Simulation summary

Q: What does GGA-PBE give for BiLaOS₂ (#12) (nonmagnetic calculation)?
A: The crystal density is 6.02 g/cm³ and the cohesive energy of the solid is 4.96 eV atom⁻¹.

Q: What does GGA-PBE give for Nb2Ni3Si (P63/mmc)?
A: The largest site-resolved magnetic moment is 0.22 Bohr magnetons, the Js is 0.15 T, the magnitude of the spin polarization at the Fermi level is 1 % and the energy change from FM to the most stable non-FM ordering is 1 meV per magnetic atom.

Task: estimate the GGA-PBEsol result for ZnCuCa (#62).
Answer: crystal density 4.96 g/cm³ and electronic DOS g(EF) 0.58 per eV per atom

Q: What does r2SCAN+rVV10 give for W₃NaO₉ (#47)?
A: The majority-minus-minority spin polarisation of the current is 0.0 %, the root-mean-square band velocity at EF is 4.44 10⁵ m/s, the smallest unscreened plasma frequency for any polarisation direction is 2.46 eV, the resistivity × mean free path (ρλ) is 26.1 10⁻¹⁶ Ω m², the minimum ρλ over the transport axes is 20.4 10⁻¹⁶ Ω m² and the ρ0λ along the worst transport axis is 33.4 10⁻¹⁶ Ω m².

Task: estimate the GGA-PBEsol result for face-centered cubic Pd (+1.5% (001) biaxial strain).
Answer: mean atomic volume 14.6 Å3/atom
In the lab, unstrained Pd (Fm-3m) shows a volume of 14.75 Å³/atom (diffraction).

Q: What does GGA-PBE give for TiMoSi (P3m1)?
A: The near-Fermi-level density of states (DOS, window half-width ≈ 0.2 eV) is 0.636 states/eV per atom and the ⟨vF⟩ is 3.007 10⁵ m/s.

Q: What does r²SCAN give for CoLiP (#129) (remark: the magnetic order is undecided)?
A: The largest site-resolved magnetic moment is 0.45 Bohr magnetons, the Js is 0.13 T, the magnitude of the spin polarization at the Fermi level is 45 % and the energy change from FM to the most stable non-FM ordering is 0.0 meV per magnetic atom.

Task: estimate the PBEsol+D3(BJ) result for zinc-blende AlP (+1.2% (001) biaxial strain).
Answer: strain energy 2.154 meV per atom and mean in-plane stress σ∥ (positive = tensile) 1.451 GPa

Q: What does r²SCAN give for Sr4BiSbO (I4mm)?
A: The low-frequency dielectric constant is 17.9.

Q: What does VASP (PBE, full mesh) give for the S–Sn complex in the 4 µm Si layer doped at 5×10¹⁴ cm⁻³?
A: The first trap level above Ev is 0.444 eV, the depth of the last defect level below the CBM is 0.380 eV and the log₁₀ Jd is -15.6 A/cm².

Q: What does r²SCAN give for B1 LaS (at a pressure of 0.5 GPa)?
A: The λe-ph is 0.415 and the electron mean free path λ (300 K) is 6.676 nm.

Q: What does r²SCAN give for Na2NiN (P2/c)?
A: The mean atomic volume is 15.1 Å3/atom.

Q: What does r²SCAN give for Ca3Cd2 (P4/mbm)?
A: The width of the photon-energy interval showing hyperbolic behaviour is 0.00 eV, the chroma √(a*² + b*²) is 2, the lightness L* is 91, the CIE a* is 1, the b* (yellowness/blueness) is 2 and the minimum plasma energy over polarizations is 4.23 eV.

Task: estimate the GGA-PBEsol result for AlAgTe₂ (#122).
Answer: enthalpy of formation -0.30 eV atom⁻¹

Task: estimate the r²SCAN result for MnCoAs (Pnma).
Answer: crystal density 7.87 g/cm³, energy above the lowest-energy combination of other phases 37 meV per atom, cohesive energy of the solid 3.90 eV atom⁻¹ and electronic DOS g(EF) 0.26 per eV per atom

Q: What does GGA-PBE give for a (010) slab of Ge₂N₂O (#36) (5.8 Å thick film)?
A: The surface ionisation energy is 6.40 eV.

Task: estimate the r2SCAN+rVV10, averaged at 300 K result for BiTlS₂ (#166).
Answer: average hole effective mass 0.25 m_e

Q: What does r²SCAN give for anatase-type ZrO2 (I41/amd) (temperature: 600)?
A: The maximum directional lattice thermal conductivity at 600 K from the Boltzmann transport equation with r2SCAN is 7.39 W/m·K, the isotope-pure κph at T = 600 K, averaged over directions (BTE, r2SCAN) is 6.22 W/m·K, the four-phonon contribution to the total scattering rate of heat-carrying phonons at 600 K (BTE, r2SCAN) is 21 % and the phonon mean free path at 50% cumulative lattice thermal conductivity at 600 K (BTE, r2SCAN) is 8.8 nm.

Q: What does PET-OMat-S (machine-learned potential) give for TiMoN2 (P-6m2)?
A: The lowest zone-center optical phonon frequency (negative if imaginary) is 238.2 1/cm.

Task: estimate the r²SCAN result for Ti3PdO (Pm-3m).
Answer: crystal density 6.49 g/cm³, energy above the lowest-energy combination of other phases 37 meV per atom, cohesive energy of the solid 5.59 eV atom⁻¹ and electronic DOS g(EF) 0.76 per eV per atom

Q: What does r2SCAN+U give for Ni₂PbF₆ (#136)?
A: The enthalpy of formation is -2.35 eV atom⁻¹.

Q: What does HSE give for antifluorite Li2Te (Fm-3m) (-1.2% uniaxial strain along [111])?
A: The calculated lowest direct band-gap energy E_dir is 3.929 eV.

Q: What does GGA-PBEsol give for ordered Hf₀.₅Ti₀.₅O₂ (#13)?
A: The minimum distance between any two atoms is 1.914 angstrom.

Q: What does HSE06 with charged-cell correction give for WS₂:Nb (N_Nb = 10^20.4 cm⁻³, T_growth = 950 °C, anion share = 0.85)?
A: The thermal ionisation energy of the acceptor is 0.177 eV.